DFT results

| formula | symmetry | expt. | functional | ΔH_f [eV per atom] |
|---|---|---|---|---|
| c-boron nitride | - | formation enthalpy -266.9 kJ/mol (powder, 298.15 K, fluorine bomb calorimetry) | DFT (LDA) | -1.56 |
| Ni4La3As4 | Immm | - | DFT-r2SCAN | -1.05 |
| Y3Mg2Ir2PdZn | Amm2 | - | DFT-r2SCAN | -0.73 |
| Cr3WB2 | Fmm2 | - | DFT-r2SCAN | -0.19 |